{"formula": "wurtzite CdS", "case": "P_S", "xc": "hybrid DFT (HSE06)", "E(3+/+) - E_VBM [eV]": 0.50, "E_CBM - E(3+/+) [eV]": 1.73, "E(+/0) - E_VBM [eV]": 0.63, "E_CBM - E(+/0) [eV]": 1.60, "E(0/-) - E_VBM [eV]": 0.83, "E_CBM - E(0/-) [eV]": 1.40, "lab value": "CdS (P63mc): defect level above the valence band 120 meV (for P, acceptor, shallower of two listed levels), defect level above the valence band 600 meV (for P, acceptor, deeper of two listed levels)"}
{"formula": "Cu(CO3)(OH)", "sg": "P6_3/m, hexagonal", "xc": "r2SCAN+rVV10", "volume per atom [Å³/atom]": 13.7}
{"formula": "Na3Nb4O24Sr5V4", "sg": "P1, triclinic", "xc": "DFT (r2SCAN)", "remark": "the magnetic order is undecided", "net magnetic moment μ [μB/atom]": 0.12}
{"formula": "K2MgZr2Se6", "sg": "C2/m", "xc": "r2SCAN+rVV10", "remark": "without LO-TO splitting", "highest Γ-point phonon frequency [cm^-1]": 266}
{"formula": "ordered AgSn0.5Ge0.5S2", "sg": "Pmn2_1, orthorhombic", "case": "Sb_Ge, in the growth that favours it most", "xc": "r2SCAN with HSE06 band edges", "formation energy for EF in the middle of the band gap [eV]": 1.14}
{"formula": "Ca2CuSn2", "sg": "C2/m", "xc": "DFT (r2SCAN)", "bulk elastic modulus [GPa]": 52}
{"formula": "Br2Cl4Na2Pu", "sg": "C2/m, monoclinic", "xc": "r2SCAN+rVV10", "shortest Pu–Cl distance [angstrom]": 2.61, "shortest Pu–Br distance [angstrom]": 2.75, "shortest Na–Cl distance [angstrom]": 2.80}
{"formula": "NbO4Sc", "sg": "C2/m, monoclinic", "xc": "hybrid DFT (HSE06)", "calculated band-gap energy [eV]": 4.82, "lab value": "NbO4Sc (monoclinic wolframite-type, P2/c): band gap 4.8 eV (powder, UV-vis diffuse reflectance)"}
{"formula": "half-Heusler AsIrTi", "xc": "SCAN+rVV10", "calculated smallest direct gap [eV]": 0.866}
{"formula": "Pm-3m KMgF3(100) on Pm-3m SrTiO3(100), fit 3", "xc": "r2SCAN+rVV10", "work per unit area to separate the interface into two free surfaces [J m-2]": 0.768, "shortest interatomic distance across the interface [angstrom]": 2.15, "interfacial dipole shift [eV]": -0.126}
{"formula": "Ba3NdInS6", "sg": "R-3c", "xc": "r2SCAN+rVV10", "in-plane (ab) electron effective mass [m₀]": 0.82, "me*[001] [m₀]": 0.38}
{"formula": "AgBr6GdNa2", "sg": "C2, monoclinic", "xc": "r2SCAN+rVV10", "magnetic polarization J [T]": 0.28}